Simulation summary

Ba4ONF2 (space group P2/m) was studied in r²SCAN, where its energy above hull equals 69 meV/atom, its cohesive energy equals 4.60 eV/atom, its states at Fermi level equals 0.25 per eV per atom, its unenhanced Sommerfeld coefficient equals 4.64 mJ/(mol K²) and its density equals 5.84 g/cm³.

KFeCrS3 (space group P21/m) was studied in r²SCAN, where its energy above hull equals 12 meV/atom, its cohesive energy equals 4.03 eV/atom, its states at Fermi level equals 0.14 per eV per atom, its unenhanced Sommerfeld coefficient equals 2.04 mJ/(mol K²) and its density equals 3.23 g/cm³.

Within r²SCAN, IrRhNi$_2$ (space group Cm) is found to have an energy above hull of 42 meV/atom, a cohesive energy of 5.44 eV/atom, a states at Fermi level of 1.29 per eV per atom, an unenhanced Sommerfeld coefficient of 12.20 mJ/(mol K²), a density of 13.82 g/cm³ and a formation energy with spin-orbit coupling of 0.017 eV/atom.

NiPtGe$_2$Si$_2$ (space group R$\bar{3}$m) (-1.2% strain applied along the [0001] axis) was studied in PBEsol+DMFT, where its electronic heat capacity coefficient γ equals 4.746 mJ/(mol K²).

Cr$_3$MnTe$_8$ (space group R$\bar{3}$m) was studied in r²SCAN+rVV10, where its energy above hull equals 20 meV/atom, its cohesive energy equals 3.27 eV/atom, its states at Fermi level equals 0.36 per eV per atom, its unenhanced Sommerfeld coefficient equals 10.1 mJ/(mol K²), its density equals 6.38 g/cm³ and its formation energy with spin-orbit coupling equals -0.377 eV/atom.

Within r²SCAN, Co$_3$VSc$_2$ (space group R$\bar{3}$m) is found to have an energy above hull of 43 meV/atom, a cohesive energy of 4.70 eV/atom, a states at Fermi level of 0.67 per eV per atom, an unenhanced Sommerfeld coefficient of 9.48 mJ/(mol K²) and a density of 6.40 g/cm³.

In the lab, Al3Ho (cubic, Pm-3m) shows a density of 5.324 g/cm³ (X-ray density). Within r²SCAN, Al$_3$Ho (space group R$\bar{3}$m) is found to have an energy above hull of 0.0 meV/atom, a states at Fermi level of 0.27 per eV per atom, an unenhanced Sommerfeld coefficient of 2.56 mJ/(mol K²) and a density of 5.41 g/cm³.

Within r²SCAN+rVV10, FrRbTe4 (space group P4/mmm) is found to have an energy above hull of 68 meV/atom, a states at Fermi level of 0.26 per eV per atom, an unenhanced Sommerfeld coefficient of 3.66 mJ/(mol K²), a density of 5.45 g/cm³ and a formation energy with spin-orbit coupling of -0.670 eV/atom.

Cu$_3$Mn (space group P6$_3$/mmc) was studied in r²SCAN, where its energy above hull equals 35 meV/atom, its cohesive energy equals 3.74 eV/atom, its states at Fermi level equals 0.40 per eV per atom, its unenhanced Sommerfeld coefficient equals 3.80 mJ/(mol K²) and its density equals 8.26 g/cm³.

Ni$_2$Y$_6$Ge (space group Immm) was studied in r²SCAN, where its energy above hull equals 65 meV/atom, its cohesive energy equals 4.60 eV/atom, its states at Fermi level equals 0.92 per eV per atom, its unenhanced Sommerfeld coefficient equals 19.62 mJ/(mol K²) and its density equals 5.39 g/cm³.

Ir$_4$Mn$_5$ (space group I4/mmm) (pressure: 3 GPa) was studied in PBEsol+DMFT (remark: not the ground state), where its electronic heat capacity coefficient γ equals 121.50 mJ/(mol K²).

BeCN$_2$ (space group Cmc2$_1$) (temperature: 300) was studied in PET-MAD, anharmonic (SCPH), at 300 K, on a structure that the potential relaxed and DFT didn't, where its volume at 300 K by SCPH in a learned potential equals 7.60 Å³ per atom and its vibrational entropy at 300 K by SCPH in a learned potential equals 25.2 J/(mol K).

Within r²SCAN, Zn$_4$Cu$_2$Y (space group I4/mmm) is found to have an energy above hull of 65 meV/atom, a cohesive energy of 2.80 eV/atom, a states at Fermi level of 0.29 per eV per atom, an unenhanced Sommerfeld coefficient of 4.83 mJ/(mol K²) and a density of 7.51 g/cm³.

Within r²SCAN, Hg$_3$Ca$_4$Sb (space group I4/mmm) is found to have an energy above hull of 24 meV/atom, a cohesive energy of 2.29 eV/atom, a states at Fermi level of 0.34 per eV per atom, an unenhanced Sommerfeld coefficient of 6.32 mJ/(mol K²), a density of 6.76 g/cm³ and a formation energy with spin-orbit coupling of -0.798 eV/atom.

FeCuF$_6$ (space group R$\bar{3}$) was studied in r²SCAN+U, where its vibrational entropy (50 K) equals 8.8 J/(mol K), its vibrational entropy (100 K) equals 40.0 J/(mol K), its vibrational entropy (200 K) equals 112.0 J/(mol K), its vibrational entropy (298 K) equals 172.8 J/(mol K), its vibrational entropy (600 K) equals 297.6 J/(mol K) and its vibrational entropy (1000 K) equals 396.0 J/(mol K).

MnRa$_2$Cl$_6$ (space group P2$_1$/c) was studied in r²SCAN+U+rVV10, where its isochoric heat capacity (50 K) equals 90.9 J/(mol K), its isochoric heat capacity (100 K) equals 163.8 J/(mol K), its isochoric heat capacity (200 K) equals 205.2 J/(mol K), its isochoric heat capacity (298 K) equals 216.0 J/(mol K), its isochoric heat capacity (600 K) equals 222.3 J/(mol K) and its isochoric heat capacity (1000 K) equals 224.1 J/(mol K).

In the lab, NbP (I41md) shows a Sommerfeld coefficient of 0.15 mJ/(mol K²) (below 10 K, from the heat capacity, on a single crystal). niobium monophosphide (NbP) (space group I4$_1$md) was studied in PBEsol+DMFT, where its electronic heat capacity coefficient γ equals 0.302 mJ/(mol K²).

Within r²SCAN, AgPdSr (space group Cmcm) is found to have an energy above hull of 36 meV/atom, a cohesive energy of 3.36 eV/atom, a states at Fermi level of 0.32 per eV per atom, an unenhanced Sommerfeld coefficient of 2.28 mJ/(mol K²) and a density of 7.21 g/cm³.

Within PBEsol+DMFT, TaHfMoS6 (space group P3m1) is found to have an electronic heat capacity coefficient γ of 6.462 mJ/(mol K²).

Within r²SCAN, InZnAg$_6$Sr$_2$ (space group C2/m) is found to have an energy above hull of 102 meV/atom, a cohesive energy of 2.63 eV/atom, a states at Fermi level of 0.42 per eV per atom, an unenhanced Sommerfeld coefficient of 9.9 mJ/(mol K²) and a density of 6.76 g/cm³.

Ba2IrNbO6 (space group Fm-3m) was studied in r²SCAN, where its isochoric heat capacity (50 K) equals 37 J/(mol K), its isochoric heat capacity (100 K) equals 94 J/(mol K), its isochoric heat capacity (200 K) equals 165 J/(mol K), its isochoric heat capacity (298 K) equals 200 J/(mol K), its isochoric heat capacity (600 K) equals 234 J/(mol K) and its isochoric heat capacity (1000 K) equals 244 J/(mol K).

SrLaCuGaO5 (space group Cm) was studied in r²SCAN, where its isochoric heat capacity (50 K) equals 36.9 J/(mol K), its isochoric heat capacity (100 K) equals 92.7 J/(mol K), its isochoric heat capacity (200 K) equals 155.7 J/(mol K), its isochoric heat capacity (298 K) equals 184.5 J/(mol K), its isochoric heat capacity (600 K) equals 212.4 J/(mol K) and its isochoric heat capacity (1000 K) equals 219.6 J/(mol K).

RuCuAl3 (space group I4mm) was studied in PBEsol+DMFT, where its electronic heat capacity coefficient γ equals 3.195 mJ/(mol K²).

BaSr17 (space group C2/m) was studied in r²SCAN, where its cohesive energy equals 1.82 eV/atom, its states at Fermi level equals 0.90 per eV per atom, its unenhanced Sommerfeld coefficient equals 38.2 mJ/(mol K²) and its density equals 2.59 g/cm³.